Calculated properties

Calculations on LaMg2Sr (space group P4/mmm, No. 123) with r²SCAN yield a ΔEf of -0.07 eV atom⁻¹. Calculations on Cu6P5Sr2 (space group I4/mmm, No. 139) with r²SCAN yield a Fermi velocity vF (rms) of 0.55 ×10⁶ m/s, an ω_log of 11 meV, a root-mean-square phonon energy ħω_2 weighted by electron–phonon coupling of 18 meV, an electron-phonon coupling constant λ times mean square phonon energy of 130 meV², a phonon energy ħω where cumulative λ(ω) reaches λ/2 of 8.8 meV and a phonon cutoff energy of 44 meV. Calculations on the (100) surface of BaPt2Al (space group Pmmn) with the study of adsorption in the RPA (on RPBE's orbitals and structures) yield a RPA energy of CO bound to a single surface atom minus that at its lowest-energy other site of 0.08 eV and a RPA site energy difference for adsorbed H (atop minus most favorable other site) of 0.02 eV. Calculations on AgIn4Ni7 (space group Imm2, No. 44) (at 2.5 GPa) with r²SCAN yield a DOS within ~0.4 eV of EF of 0.656 states/eV per atom. Calculations on AuCu6Pd (space group P-6m2, No. 187) with r²SCAN yield a ΔEf of -0.06 eV atom⁻¹. With r2SCAN+rVV10, we obtain for MgNaSbTe3 (space group P2_1/m, No. 11) a mean Bader charge on sodium atoms of 0.87 e, a mean Bader charge on magnesium atoms of 1.59 e, a mean Bader charge on antimony atoms of 0.66 e and a mean Bader charge on tellurium atoms of -1.04 e. Calculations on Sr2MgTaO6 (space group Fm-3m) with r²SCAN yield an ε″ (interband, 0.5 eV) of 6.7, an ε″ (interband, 0.75 eV) of 3.5, an ε″ (interband, 1 eV) of 1.1, an ε″ (interband, 1.25 eV) of 0.40, an ε″ (interband, 1.5 eV) of 0.34 and an ε″ (interband, 2 eV) of 0.16. Calculations on F8H11N (space group P2_1/c, No. 14) with r2SCAN+rVV10 yield an average Bader volume of N of 14.3 Å^3, an average Bader volume of H of 1.5 Å^3 and an average Bader volume of F of 16.9 Å^3. Calculations on BaCr2O8Pd (space group P-3, No. 147) with r²SCAN yield an opposite-spin valence band edge below the VBM of 0.85 eV and an energy of the other spin channel's band edge above the conduction band minimum of 0.45 eV. With r2SCAN+rVV10, we obtain for AgIn4MgSe8 (space group R3m, No. 160) an optical absorption per unit volume of a small spherical particle in water between 400 and 700 nm of 5.3 μm²/μm³ and an optical absorption per unit volume of a small spherical particle in water between 700 and 1350 nm of 5.4 μm²/μm³. Calculations on SrEr2S4 (space group Pnma) with r²SCAN yield an electron Fröhlich coupling constant of 1.72, a binding energy of the electron polaron of 62 meV, an electron effective mass including polaronic renormalisation of 0.71 m_e, a hole–LO-phonon Fröhlich coupling αh of 2.42, a hole polaron binding energy of 90 meV and an averaged LO-phonon energy ELO of 35 meV. With r2SCAN+rVV10, we obtain for BrP5Sr8 (space group I-4, No. 82) a convex hull distance ΔE_hull of 0.0 meV atom⁻¹, an atomization energy per atom of 3.94 eV atom⁻¹ and a calculated density of 3.90 g/cm³. Calculations on F11YbZr2 (space group Ibam, No. 72) with r²SCAN yield a calculated direct gap Eg^dir of 1.25 eV and a calculated Eg^SOC of 0.88 eV. With HSE06, we obtain for MgO6SiY2 (space group I4/m, No. 87) (remark: doubtful: it includes the strain energy of another functional's geometry) a ΔEf of -3.30 eV atom⁻¹. Calculations on Pt2AuCu5 (space group I4/mmm) with vdW-DF2 yield a DOS within ~0.4 eV of EF of 0.369 states/eV per atom. Calculations on HfO3Zn (space group Amm2, No. 38) with WC yield a calculated band gap of 2.45 eV. With r²SCAN, we obtain for K3Na2O6Te (space group C2/m, No. 12) a nearest-neighbour bond length d(Te–O) of 1.95 Å, a nearest-neighbour bond length d(Na–O) of 2.43 Å and a nearest-neighbour bond length d(K–O) of 2.60 Å. Experimentally, PbCrO4 (P21/c) has a band gap of 2.3 eV (monazite, monoclinic P21/n, optical absorption). Calculations on PbCrO4 (space group P21/c) (on the r2SCAN structure) with r2SCANh yield a calculated direct gap Eg^dir of 2.80 eV. Calculations on CdCl2H2MgO2 (space group P3m1, No. 156) with HSE06 yield a calculated band gap of 4.52 eV. With LDA, we obtain for AsCsH2 (space group Amm2, No. 38) an atomic volume of 20.4 Å3/atom. Calculations on InSe2 (space group C2/m) with HSE06+D3 yield a calculated direct gap Eg^dir of 1.09 eV, a calculated Eg^SOC of 0.91 eV, a calculated density of 6.07 g/cm³ and an E_compound − E_competing phases of 40 meV atom⁻¹. Calculations on the (110) surface of inverse Heusler CoMn2Sb (8.3 Å thin film) with HSE06 yield a calculated band gap of 0.00 eV. Calculations on AsFr2LiS4 (space group Cmc2_1, No. 36) with r2SCAN+rVV10 yield a convex hull distance ΔE_hull of 0.0 meV atom⁻¹, a calculated density of 4.46 g/cm³ and a formation energy E_f calculated with spin–orbit coupling (SOC) of -1.028 eV atom⁻¹. With r2SCAN+rVV10, we obtain for CsGaS3 (space group P21/c) (remark: without LO-TO splitting) a highest optical phonon frequency at Γ of 490 cm⁻¹.